Computed values

With HSE, we obtain for trigonal CaInUCl$_6$ (P$\bar{3}$1c) a calculated minimum direct band gap of 3.06 eV. Calculations on monoclinic Rb$_3$PaSn$_2$S$_6$ (C2/m) with HSE yield a calculated minimum direct band gap of 2.18 eV, a calculated E$_{gap}$ with SO coupling of 1.97 eV and a calculated direct gap E$_g$,dir with spin-orbit coupling included of 2.08 eV. Calculations on orthorhombic Cs$_2$PbGeO$_4$ (Pmmn) with r²SCAN yield a calculated minimum direct band gap of 3.66 eV and a calculated E$_{gap}$ with SO coupling of 3.05 eV. With LC-ωPBE, we obtain for Cs3Cu2I5 (Pnma) (on the r2SCAN+rVV10 structure) a calculated minimum direct band gap of 8.65 eV. Measurements on Cs3Cu2I5 (Pnma) find an optical gap of 4.25 eV (as the lowest-energy peak, at 10 K, by photoluminescence excitation spectroscopy, on a single crystal). With HSE, we obtain for Na3Ca2NpSe6 (C2/m) a calculated minimum direct band gap of 1.27 eV. With HSE, we obtain for alpha-Li$_3$V$_2$(PO$_4$)$_3$ a calculated minimum direct band gap of 3.13 eV. With HSE, we obtain for monoclinic VOF (P2$_1$/c) a calculated minimum direct band gap of 3.93 eV. Calculations on monoclinic Rb$_2$CdZn$_2$Se$_4$ (C2/m) with HSE yield a calculated minimum direct band gap of 2.34 eV and a calculated E$_{gap}$ with SO coupling of 2.34 eV.